Calculated properties

PBEsol predicts that orthorhombic MgScInS₄ [Imma] (remark: without LO-TO splitting) has a highest zone-center phonon of 378 cm-1.
r2SCAN predicts that cubic Cu₃MnSe₄ [P4̄3m] (remark: without LO-TO splitting) has a highest zone-center phonon of 282 cm-1.
MACE-MPA-0 (machine-learned potential) gives orthorhombic ZrCoZn [Cmcm] (remark: without LO-TO splitting) a highest zone-center phonon of 231 cm-1.
PET-OMAD-S (machine-learned potential) gives tetragonal MgLi₂SnS₄ [P4̄2m] (remark: without LO-TO splitting) a highest zone-center phonon of 390 cm-1.
MACE-MPA-0 (machine-learned potential) gives orthorhombic TaNb₂Sb₃ [Imm2] (1.5 GPa) (remark: without LO-TO splitting) a highest zone-center phonon of 218 cm-1.
r²SCAN+rVV10 gives orthorhombic BaSnS₃ [Pnma] (remark: without LO-TO splitting) a highest zone-center phonon of 333 cm-1.
r²SCAN+U predicts that triclinic Zn₂Co₃O₈ [P1̄] (remark: without LO-TO splitting) has a highest zone-center phonon of 724 cm-1.
PBEsol predicts that W2NbCN2 [Imm2] (remark: without LO-TO splitting) has a highest zone-center phonon of 722 cm-1.
PET-OMat-S (machine-learned potential) predicts that RbBaAs [P63/mmc] (remark: without LO-TO splitting) has a highest zone-center phonon of 112 cm-1.
r²SCAN+D3(BJ) gives tetragonal Ti₂NbTe₂ [I4/mmm] (lattice fixed to that of Hf₂NbTe₂) (remark: without LO-TO splitting) a highest zone-center phonon of 252 cm-1.
r2SCAN predicts that monoclinic Cu₂HgSiSTe₂Se [Cm] (remark: without LO-TO splitting) has a highest zone-center phonon of 470 cm-1.
r²SCAN+U gives orthorhombic CsFe(HPO₄)F₂ [C222₁] (remark: without LO-TO splitting) a highest zone-center phonon of 3087 cm-1.
rVV10 predicts that monoclinic C₅H₁₀N₂Te₂ [C2/c] (remark: without LO-TO splitting) has a highest zone-center phonon of 3073 cm-1.
r²SCANh gives orthorhombic YFeO3 [Pnma] (remark: without LO-TO splitting) a highest zone-center phonon of 662 cm-1.
r2SCAN gives B8 beryllium telluride (remark: has imaginary modes; without LO-TO splitting) a highest zone-center phonon of 375 cm-1. Experiment gives BeTe (F-43m) a highest zone-centre phonon of 461 cm⁻¹ (film, Raman scattering).
HSE06 gives orthorhombic WAlO₄ [Cmmm] ((001) in-plane biaxial strain of -1%) (remark: without LO-TO splitting) a highest zone-center phonon of 927 cm-1.
rVV10 gives rhombohedral ordered Hf₀.₂₅Zr₀.₇₅Br₂ [R3m] (lattice fixed to that of HfZr₃Cl₈) (remark: without LO-TO splitting) a highest zone-center phonon of 281 cm-1.
HSE06+D3 gives alpha-carbon monoxide (1 GPa) (remark: without LO-TO splitting) a highest zone-center phonon of 2239 cm-1. Experiment gives CO (P213) at ambient pressure a highest zone-centre phonon of 2139 cm⁻¹ (Raman scattering).
r2SCAN predicts that triclinic Zn₄SeS₃Cl₄ [P1] (remark: without LO-TO splitting) has a highest zone-center phonon of 477 cm-1.
r2SCAN predicts that Fe2P-type Pd₂Ge (remark: without LO-TO splitting) has a highest zone-center phonon of 237 cm-1.
r2SCAN gives orthorhombic Ca₂NbN₃ [Cmc2₁] (remark: without LO-TO splitting) a highest zone-center phonon of 815 cm-1.
PET-OMAD-S (machine-learned potential) predicts that tetragonal ordered In₀.₇₅Ga₀.₂₅Bi [P4̄m2] (remark: without LO-TO splitting) has a highest zone-center phonon of 165 cm-1.
r²SCAN+rVV10 predicts that monoclinic GaSbTe₃ [P2₁/m] (remark: without LO-TO splitting) has a highest zone-center phonon of 232 cm-1.
r²SCAN+rVV10 predicts that rhombohedral tin diselenide [R3̄m] (remark: without LO-TO splitting) has a highest zone-center phonon of 252 cm-1.
r2SCAN gives monoclinic BaSrScNbO₆ [Cm] ((001) in-plane biaxial strain of +1%) (remark: without LO-TO splitting) a highest zone-center phonon of 797 cm-1.
r2SCAN gives chalcopyrite AGSe [I4̄2d] (6 GPa) (remark: without LO-TO splitting) a highest zone-center phonon of 278 cm-1. In the lab, AgGaSe2 (I-42d) at ambient pressure shows a highest zone-centre phonon of 254.8 cm⁻¹ (Raman scattering).
r2SCAN predicts that tetragonal ordered In₀.₅Ga₀.₅Se [I4/mcm] (lattice fixed to that of InGaTe₂) (remark: without LO-TO splitting) has a highest zone-center phonon of 249 cm-1.
PBEsol gives hexagonal Ba₂Zn₂SiSn [P6̄m2] (remark: without LO-TO splitting) a highest zone-center phonon of 230 cm-1.
PBEsol predicts that monoclinic ScAlTa₂O₈ [P2/m] (remark: without LO-TO splitting) has a highest zone-center phonon of 826 cm-1.
r2SCAN predicts that orthorhombic calcium niobium oxynitride [Pmc2₁] (remark: without LO-TO splitting) has a highest zone-center phonon of 934 cm-1.
PBEsol predicts that trigonal TlPbGaF₆ [P3] (remark: without LO-TO splitting) has a highest zone-center phonon of 499 cm-1.
r²SCAN+rVV10 gives Ge2SeTe [R3m] (+1.5% uniaxial strain along [1-100]) (remark: without LO-TO splitting) a highest zone-center phonon of 216 cm-1.